1. Mn5HgS4Se2 (P3m1), keeping the Cd5HgS4Se2 lattice: DFT (PBEsol) theoretical band gap 0.00 eV
2. RbGaSe3 (P2_1/c): HSE06 hybrid DFT theoretical band gap 2.55 eV
3. GaAlAsP (R3m): GW (G₀W₀@r²SCAN) theoretical band gap 2.35 eV
4. Ba5Cr3O13 (P2_1): r²SCAN+U theoretical band gap 0.22 eV
5. Zr3AgN (Cmcm): r2SCAN meta-GGA theoretical band gap 0.00 eV
6. alpha-cesium tetraiodocadmate: HSE06 hybrid DFT theoretical band gap 3.77 eV
7. CdI2-type silicon disulfide (P-3m1), pressure: 1.5 GPa: r²SCAN+D3(BJ) theoretical band gap 1.67 eV
8. HfCo3Ga2 (Cmmm): r2SCAN meta-GGA theoretical band gap 0.00 eV
9. Na2YbCdSb2 (Pmc21): r²SCAN+rVV10 theoretical band gap 0.09 eV
10. Ba3Ga2O6 (I4/mmm): HSE06 hybrid DFT theoretical band gap 2.46 eV
11. TaAg4 (I4/m): HSE06 hybrid DFT theoretical band gap 0.00 eV
12. TiWB (Cmcm): r²SCAN+SOC theoretical band gap 0.00 eV
13. TcAlGe (I4mm): HSE06 hybrid DFT theoretical band gap 0.99 eV
14. CaCu3HfTc3O12 (P1): r²SCAN+U theoretical band gap 0.40 eV
15. C14H14N4O6 (P-1): r²SCAN+D3(BJ) theoretical band gap 2.23 eV
16. Ca3V2O8 (calcium orthovanadate) (C2/m): evGW@r²SCAN theoretical band gap 7.01 eV; vs experimental value: Ca3V2O8 (R3c): optical gap 3.5 eV (fundamental absorption boundary, optical absorption)
17. wurtzite magnesium sulfide (P6_3mc), initial structure: wurtzite: DD-RSH-CAM theoretical band gap 5.37 eV
18. CuSb2F12 (P-1): HSE06 hybrid DFT theoretical band gap 4.72 eV
19. HfNbTi2N2 (Pm), keeping the HfZrTi2N2 lattice: DFT (PBEsol) theoretical band gap 0.00 eV
20. Cs3SbH2 (P-1): r2SCAN meta-GGA theoretical band gap 1.80 eV
21. W4Mn3 (R-3m): HSE06 hybrid DFT theoretical band gap 0.00 eV
22. ZnV2O6 (P-31m): r2SCAN meta-GGA theoretical band gap 1.76 eV; vs experimental value: ZnV2O6 (C2/m): band gap 2.09 eV (powder, diffuse reflectance)
23. RbAgCuBr6 (Cm): r²SCAN+rVV10 theoretical band gap 0.13 eV
24. SrCa3Au4P4 (C2/m): r²SCAN+SOC theoretical band gap 0.00 eV